First-principles data

Within SOGGA, Ni5 Ta1 (F$\bar{4}$3m) is found to have an E$_f$ of -0.25 eV atom⁻¹.

Hg2 In1 Se1 (C2/m) was studied in N12 (remark: doubtful: it includes the strain energy of another functional's geometry), where its E$_f$ equals -0.13 eV atom⁻¹.

Ir3Au (P4/mmm) was studied in DFT-LDA (remark: doubtful: it includes the strain energy of another functional's geometry), where its E$_f$ equals 0.20 eV atom⁻¹.

Within r²SCAN+rVV10, Cl5 Gd1 K2 (Pnma) is found to have an E$_f$ of -2.56 eV atom⁻¹.

Cl3 Re1 (R$\bar{3}$m) was studied in DFT-LDA, where its E$_f$ equals -0.91 eV atom⁻¹. Measurements on it find a formation enthalpy of -263.8 kJ/mol (298 K).

C7H2BrF4NO (P-1) was studied in r²SCAN+rVV10, where its E$_f$ equals -0.49 eV atom⁻¹.

Within vdW-DF-cx, Cd4 S1 Te3 (P3m1) is found to have an E$_f$ of -0.34 eV atom⁻¹.

Al1 Rh1 Zr4 (I422) was studied in r²SCAN, where its E$_f$ equals -0.46 eV atom⁻¹.

Bi2 O6 Pt1 (P312) was studied in r²SCAN+rVV10, where its E$_f$ equals -1.00 eV atom⁻¹.

Within r²SCAN, Tl2CeO2F2 (I4/mmm) is found to have an E$_f$ of -2.55 eV atom⁻¹.

Br7 In3 Np1 (Cm) was studied in r²SCAN+U, where its E$_f$ equals -1.13 eV atom⁻¹.

Within r²SCAN, BaYAg2 (P4/mmm) is found to have an E$_f$ of -0.24 eV atom⁻¹.

MgIn(BO3)2 (R-3) was studied in r²SCAN, where its E$_f$ equals -2.31 eV atom⁻¹.

Within SOGGA, I3 K1 Rb1 Tl1 (C2/c) is found to have an E$_f$ of -1.29 eV atom⁻¹.

Pb1 Pd1 Y2 (P2$_1$/m) was studied in SCAN (remark: doubtful: it includes the strain energy of another functional's geometry), where its E$_f$ equals -0.95 eV atom⁻¹.

Within r²SCAN, Cu3 La2 Pt4 (Cmce) is found to have an E$_f$ of -0.74 eV atom⁻¹.

Ru1 Zn4 Zr1 (F$\bar{4}$3m) was studied in r²SCAN, where its E$_f$ equals -0.39 eV atom⁻¹.

Ce1 Cl6 Cs1 Rb2 (R3) was studied in GGA-PBEsol, where its E$_f$ equals -2.13 eV atom⁻¹.

Gd1 Pd1 (Cmcm) was studied in HSEsol, where its E$_f$ equals -0.93 eV atom⁻¹. In the lab, it shows a formation enthalpy of -165 kJ/mol (by direct synthesis calorimetry).

Fe1 Ge1 H1 La1 (P4/nmm) was studied in GGA-PBEsol, where its E$_f$ equals -0.59 eV atom⁻¹.

L12 Ni$_3$Ge was studied in r²SCAN, where its E$_f$ equals -0.24 eV atom⁻¹. Measurements on it find a formation enthalpy of -117 kJ/mol.

Within rVV10, fluorite-type LuH$_2$ (Fm$\bar{3}$m) is found to have an E$_f$ of -0.68 eV atom⁻¹. As measured, LuH2 (Fm-3m) has a formation enthalpy of -208 kJ/mol, or -0.719 eV/atom.

Cr5B3 (I4/mcm) was studied in GGA-PBE, where its E$_f$ equals -0.42 eV atom⁻¹. In the lab, Cr5B3 (I4/mcm) shows a formation enthalpy of -248.9 kJ/mol (tetragonal, 298 K).

Ga1 Ru1 Ta1 (P$\bar{6}$2m) was studied in r²SCAN, where its E$_f$ equals -0.43 eV atom⁻¹.

A 2D slab of Bi2 Po3 was studied in DFT-LDA, where its E$_f$ equals -0.02 eV atom⁻¹.

In4 Ni1 Pt2 (R$\bar{3}$m) was studied in PET-OMat-S (machine-learned potential), where its E$_f$ equals -0.34 eV atom⁻¹.

Bi2 S1 Sc2 Te5 (R3m) was studied in r²SCAN+rVV10, where its E$_f$ equals -0.86 eV atom⁻¹.

Ni2Cr2Se5 (C2/c) was studied in r²SCAN+rVV10, where its E$_f$ equals -0.58 eV atom⁻¹.

Cd1 Mg2 O4 Zn1 (I$\bar{4}$) was studied in GGA-PBEsol, where its E$_f$ equals -1.93 eV atom⁻¹.

Cs6 S1 Se1 Te2 (P3) was studied in r²SCAN+SOC, where its E$_f$ equals -1.22 eV atom⁻¹.

Pb3 S4 Sn1 (Cmmm) was studied in TPSS (remark: doubtful: it includes the strain energy of another functional's geometry), where its E$_f$ equals -0.53 eV atom⁻¹.

Within r²SCAN, Ir1 Pd1 Pt1 (P3m1) is found to have an E$_f$ of 0.07 eV atom⁻¹.